When CuAuAl4 (P4/mmm) is calculated with r2SCAN, the mean Bader basin volume (Cu) is 29.4 Å³, the mean Bader basin volume (Au) is 37.1 Å³ and the mean Bader basin volume (Al) is 8.7 Å³.

When CaTiF5 (P21/c) is calculated with r2SCAN+U, the energy above hull is 14 meV/atom and the density is 2.96 g/cm³.

We ran r2SCAN on BaZrPt (P4/nmm) and found that its mean Bader charge (Ba) is 1.02 e, its mean Bader charge (Zr) is 1.43 e and its mean Bader charge (Pt) is -2.44 e.

When TlInGeF6 (P3m1) is calculated with r2SCAN, the computed least direct gap with spin-orbit coupling is 3.81 eV.

When Nd3Si2S8I (C2/c) (at T = 300 K) is calculated with r2SCAN, the median free path (heat carriers) is 22 nm, the median speed (heat carriers) is 2.2 km/s and the median lifetime (heat carriers) is 8.8 ps.

We ran r2SCAN shifted to the HSE06 gap on BaCuTiS3 (Cmcm) and found that its refractive index at 589 nm (along a) is 2.96, its refractive index at 589 nm (along b) is 2.55 and its refractive index at 589 nm (along c) is 3.32.

When orthorhombic GeS (Pnma) is calculated with r2SCAN+rVV10, the mean linear thermal expansion (100 K) is 9.3 ppm/K, the mean linear thermal expansion (200 K) is 10.7 ppm/K, the mean linear thermal expansion (300 K) is 11.0 ppm/K, the mean linear thermal expansion (400 K) is 11.2 ppm/K, the mean linear thermal expansion (500 K) is 11.2 ppm/K and the mean linear thermal expansion (700 K) is 11.3 ppm/K.

When Hg3O2Cl2 (P21/c) is calculated with r2SCAN + spin-orbit coupling (remark: The undoped crystal's own electrons and holes change the coefficient by 10 μV/K or more up to 10¹⁹ per cm³ at 600 K and up to 10²⁰ at 900 K, and the second set's often at heavier doping and lower temperature too. Those values, of which some even have their sign reversed, hang on the gap, and on giving electrons and holes the same relaxation time. r2SCAN usually makes a gap too narrow. HSE06 gives these bands a gap of 1.29 eV), the undoped Seebeck coefficient (300 K) is -672 μV/K, the undoped Seebeck coefficient (600 K) is -353 μV/K and the undoped Seebeck coefficient (900 K) is -251 μV/K.

We ran BEEF-vdW on Co substituting for Al (site 1 of 2) in D022 TiAl3 (I4/mmm) (1 in 27) (remark: doubtful: it includes the strain energy of another functional's geometry) and found that its substitution energy is 1.21 eV.

When Tl3TiCl7 (Cm) is calculated with r2SCAN+rVV10, the mean Bader basin volume (Tl) is 31.5 Å³, the mean Bader basin volume (Ti) is 8.3 Å³ and the mean Bader basin volume (Cl) is 29.9 Å³.

When Fr3RbSe2 (P-4m2) is calculated with r2SCAN+rVV10, the nearest neighbours (Fr–Se) is 3.59 Å and the nearest neighbours (Rb–Se) is 3.59 Å.

We ran r2SCAN on Sr2LaF8 (Immm) and found that its other spins edge below the valence band top is 0.10 eV and its other spins edge above the conduction band bottom is 5.61 eV.

We ran r2SCAN+rVV10 on Cr2IrTe6 (C2/m) and found that its net magnetic moment is 0.00 μB/atom.

When Sr3NiZn2 (Pnma) is calculated with r2SCAN, the energy above hull is 26 meV/atom, the cohesive energy is 2.30 eV/atom and the density is 4.19 g/cm³.

We ran r2SCAN on YAgO2 (R-3m) and found that its bulk modulus is 116 GPa.

When Hf2AgZn (P4mm) is calculated with r2SCAN, the volume is 18.8 Å³/atom.

When YCuSn (Pnma) is calculated with r2SCAN, the plasma frequency is 2.25 eV, the rms Fermi velocity is 3.69 ×10⁵ m/s, the resistivity times mean free path is 38.6 ×10⁻¹⁶ Ω m², the lowest plasma frequency is 1.70 eV, the highest plasma frequency is 2.60 eV and the resistivity times mean free path along best axis is 30.8 ×10⁻¹⁶ Ω m².

Experiment gives unstrained HfSiO4 (I41/amd) a highest zone-centre phonon of 1018 cm⁻¹ (Raman spectroscopy). We ran PBEsol on scheelite-type HfSiO4 (I41/a) (biaxially strained by +1.2% in the (110) plane) (remark: without LO-TO splitting) and found that its highest zone-center phonon frequency is 871 cm-1.

We ran PBEsol+DMFT at 600 K with a fixed double counting, paramagnetic on spinel MnCr2S4 and found that its paramagnet's gap by DMFT is 1.1 eV, its largest instantaneous local moment along one axis by DMFT is 4.49 μB and its lasting local moment by DMFT is 4.43 μB.

When Ca2Mg6SnP6 (R-3) is calculated with TASK, the computed band gap is 2.23 eV.

When the (131) surface of YHg2Te (Cmcm) is calculated with r2SCAN+rVV10, the surface energy is 0.67 J/m2.

When LiScSn2O6 (R3) (uniaxial ε_[0001] = +2.4%, ε⊥ = 0) is calculated with PET-OMat-S (machine-learned potential), the lowest optical phonon at the zone centre (negative if imaginary) is 126.8 cm⁻¹.

We ran r2SCAN on Sc2TiIr3 (Cmmm) and found that its states at the Fermi level is 0.58 per eV per atom.

We ran r2SCAN + spin-orbit coupling on Ba5TeSe4 (Immm) and found that its undoped Seebeck coefficient with scattering by density of states (900 K) is -813 μV/K.

We ran r2SCAN on Sc4PdPtCu2 (R-3m) and found that its states at the Fermi level is 0.67 per eV per atom.

We ran r2SCAN+rVV10 on Pd3SnTe (Pmmn) and found that its absorption of a small sphere in water (400 to 700 nm) is 23 μm²/μm³ and its absorption of a small sphere in water (700 to 1350 nm) is 3.8 μm²/μm³.

When Rb4KMg3F12 (Im-3m) is calculated with r2SCAN, the nearest neighbours (Mg–F) is 1.86 Å, the nearest neighbours (K–F) is 2.40 Å and the nearest neighbours (Rb–F) is 3.01 Å.

We ran DD-RSH-CAM on Si on Li's site in NaLi3SiO4 (I41/a) (site 16f at 0.03 0.09 0.56) and found that its transition level above valence band (+3/+1) is 6.07 eV and its transition level below conduction band (+3/+1) is 3.16 eV.

We ran HSE06 on MnFePdGa (F-43m) (remark: doubtful) and found that its lowest optical phonon at the zone centre (negative if imaginary) is -195.6 cm⁻¹.

We ran r2SCAN on Sc4Ir7Si6 (Im-3m) and found that its mean linear thermal expansion (100 K) is 4.6 ppm/K, its mean linear thermal expansion (200 K) is 7.0 ppm/K, its mean linear thermal expansion (300 K) is 7.7 ppm/K, its mean linear thermal expansion (400 K) is 8.1 ppm/K, its mean linear thermal expansion (500 K) is 8.2 ppm/K and its mean linear thermal expansion (700 K) is 8.4 ppm/K.

In the lab, Y2Ti2O7 (Fd-3m) shows a volume of 11.70 Å³/atom (293 K, diffraction). When pyrochlore Y2Ti2O7 (Fd-3m) is calculated with r2SCAN0, the volume is 11.5 Å³/atom.

We ran HSE06 on Pb4SSe2Te (P4/mmm) (biaxially strained by -0.5% in the (001) plane) and found that its computed band gap is 0.52 eV.